DFT results

We ran DFT-HSE06 on Na2SnZrSe3S (Pm) and found that its average volume per atom is 24.3 Å^3/atom. We ran DFT-r2SCAN on La3CoSn2 (Pnma) and found that its average volume per atom is 30.1 Å^3/atom. When GdTaS4 (C2/c) is calculated with DFT-PBEsol, the average volume per atom is 21.2 Å^3/atom. When NaCa4(BO3)3 (Ama2) is calculated with DFT-r2SCAN, the average volume per atom is 11.4 Å^3/atom. When it is measured, the volume is 11.50 Å³/atom (295 K, diffraction).